[HSE06] amorphous O-Al-Hf (25 at.% Al and 12.5 at.% Hf, balance O), Ta-for-Hf substitution, site average (remark: this method failed its lab check; a learned potential made the glass): charge-state transition level (0/+) referenced to the VBM = 4.27 eV, donor ionization energy (0/+) = 1.46 eV, acceptor ionization energy (-/0) = 4.90 eV, charge-state transition level (-/0) under the CBM = 0.83 eV
[r2SCAN+rVV10] vertical PbO/PtS2 heterostructure of monolayers: interlayer binding energy = 13.5 meV/Å², interlayer distance d = 3.44 angstrom, interface dipole energy = -0.508 eV
[r2SCAN] Ba1 F1 Ge1 [#166]: size of the Ge NMR quadrupolar coupling C_Q = 42.8 MHz, maximum germanium nuclear quadrupole resonance (NQR) frequency = 7.14 MHz, electric field gradient V_zz at F = -0.28 ×10²¹ V/m², EFG asymmetry parameter η at the F site = 0.00
[SCAN+rVV10] Fe1 O3 Sc1 [#167]: maximum site-projected spin moment = 4.169 μB [experiment: Fe1 O3 Sc1 (R3c): ordered moment = 3.71 μB (for Fe, roughly, at 5 K)]
[r2SCAN+rVV10] Bi1 La1 Se3 [#11], at T = 600 K: a-axis lattice thermal conductivity = 0.53 W/(m·K), κ_lat (b axis) = 0.98 W/(m·K), κ_L along c = 0.74 W/(m·K)
[r2SCAN] As1 O1 Y2 [#166]: resistivity–mean free path product along the worst axis = 20.9 ×10⁻¹⁶ Ω m²
[r2SCAN] Co6 Nb1 V1 [#160]: magnetic moment = 0.51 μ_B/atom
[DD-RSH-CAM] Mg4TiN4 [P-1], Li on Mg's site, site 2i at 0.24 0.98 0.09 (remark: further charges may be stable): acceptor ionization energy (-/0) = 1.06 eV, charge-state transition level (-/0) under the CBM = 2.19 eV
[MACE-MPA-0 (machine-learned potential)] Hf1 In1 S2 [#166]: formation energy per atom = -1.14 eV atom⁻¹
[r2SCAN] Al3 La3 Sn2 [#63]: orbital-resolved DOS at E_F for La 5d (eV⁻¹ per La atom) = 0.87, orbital-resolved DOS at E_F for La 4f (eV⁻¹ per La atom) = 0.074, orbital-resolved DOS at E_F for Al 3p (eV⁻¹ per Al atom) = 0.28, orbital-resolved DOS at E_F for Sn 5s (eV⁻¹ per Sn atom) = 0.028, orbital-resolved DOS at E_F for Sn 5p (eV⁻¹ per Sn atom) = 0.15
[HISS+SOC] LaNb2Al4 [I4/mmm]: theoretical energy gap = 0.00 eV
[r2SCAN] Ge2 Ni2 Yb1 [#139] (remark: metallic, and in good metals electrons carry most of the heat): B/G ratio = 2.38, longitudinal speed of sound = 4.38 km/s, transverse elastic wave velocity v_t = 2.28 km/s, average sound velocity = 2.55 km/s, Θ_D = 302 K, κ_min = 0.79 W/(m·K)
[r2SCAN] Co4 Ir5(011) [#71], CoIr2 termination above Co2Ir: electron work function = 5.21 eV
[HSE06 + SOC] C1 Ca2 F2 O3 [#60], holes in the valence band (remark: The holes are so heavy that they may hop rather than move in bands, which the calculation assumes): Seebeck coefficient S at T = 300 K and doping concentration 1e+18 cm⁻³ = 854 uV/K, Seebeck coefficient S at T = 300 K and doping concentration 1e+19 cm⁻³ = 655 uV/K, Seebeck coefficient S at T = 300 K and doping concentration 1e+20 cm⁻³ = 457 uV/K, Seebeck coefficient S at T = 300 K and doping concentration 1e+21 cm⁻³ = 258 uV/K
[G₀W₀@r2SCAN] Cu1 O6 V2 [#2], start: r²SCAN: r2SCAN+G0W0 band gap = 2.60 eV, minimum direct quasiparticle gap within a single spin channel (G_0W_0, r²SCAN starting point) = 2.85 eV, spin splitting of the conduction band edge (r2SCAN+G0W0) = 1.04 eV, VBM spin splitting from G0W0 with an r2SCAN starting point = 0.22 eV
[r2SCAN+rVV10] La6 P5 [#12] (remark: metallic, and in good metals electrons carry most of the heat): B/G ratio = 1.64, longitudinal speed of sound = 4.73 km/s, transverse elastic wave velocity v_t = 2.74 km/s, average sound velocity = 3.04 km/s, Θ_D = 293 K, κ_min = 0.59 W/(m·K)